Calculated properties

Formula, Space group, Case, Functional, Volume per atom [A^3/atom], experimental value
α-Ta₂C, P3̄m1, at 9 GPa, DFT (LDA), 13, "Ta2C (P-3m1) at ambient pressure: volume = 13.77 Å³/atom (293 K, diffraction)"
NaBiTe₂, R3̄m, -, r2SCAN+rVV10, 32, -
AuAgLi₂, Fm3̄m, -, PET-OMAD-S (machine-learned potential), 15, -
AlB2-type NbB₂, P6/mmm, "ε_[112̄0] = +2%, uniaxial", DFT-PBEsol, 9, -
alpha-Pt₂Si, -, ε_biax = -0.5% in the (001) plane, DFT (LDA), 15, unstrained Pt2Si (I4/mmm): volume = 15.49 Å³/atom (diffraction)
CsAuH₂, I4/mcm, -, r2SCAN+rVV10, 21, -
PON, R32, -, DFT-PBE, 17, -
hexagonal LiZnSb, P63mc, -, r2SCANh, 20, -
L10 PtZn, -, at 2.5 GPa, optB88-vdW, 15, PtZn (P4/mmm) at ambient pressure: volume = 14.40 Å³/atom (diffraction)
Zr₂BeB₃, Pmm2, -, DFT-r2SCAN, 11, -
antiperovskite Ni₃CdN, -, -, DFT-r2SCAN, 11, volume = 11.40 Å³/atom (diffraction)
MoFeP, Pnma, -, DFT-r2SCAN, 12, -
MgAgAs, F4̄3m, -, r2SCAN+rVV10, 20, volume = 20.25 Å³/atom (diffraction)
LiCaC₂N, Cm, -, r2SCAN+rVV10, 12, -
Ba₂Rh₃In, Cm, -, DFT-r2SCAN, 26, -
GdNi₄B₄, P4₂/n, -, DFT-r2SCAN, 10, -
Na₂Cr₃Si₂O₈, P4, -, r2SCAN+U, 12, -
CaTlGa, P63mc, -, DFT-PBE, 26, -
Ru₄Si₃Te, R3, without spin polarization, DFT-r2SCAN, 14, -
Na₂TiO₂S, C2/c, -, DFT-HSE06, 17, -
Ti₂AlO, P6₃/mmc, -, DFT-r2SCAN, 13, -
Cs3H(SH)2, C2, -, r2SCAN+rVV10, 27, -
MnCuGe, Cmcm, -, DFT-r2SCAN, 14, -
Na₂Tl₂SiSe₄, P2₁2₁2, -, r2SCAN+rVV10, 29, -
zinc-blende CdS, -, ε_biax = +2.25% in the (110) plane, DFT (LDA), 25, unstrained CdS (F-43m): volume = 24.81 Å³/atom (diffraction)
Sr2MgP2, Cmc21, -, DFT-HSE06, 27, -
RbLuOF₂, Pmma, without spin polarization, r2SCAN+rVV10, 17, -
KTlCuCl3, Cmcm, -, rev-vdW-DF2, 26, -
TlF, Cmcm, -, r2SCAN+rVV10, 21, TlF (Pma2): volume = 21.63 Å³/atom (diffraction)
K₂Au₁₅Pb₂, R3̄m, -, DFT-r2SCAN, 21, -
CsTbS₂, C2/c, -, DFT-r2SCAN, 36, -
ScBiPo₃, C2/m, -, r2SCAN+rVV10, 35, -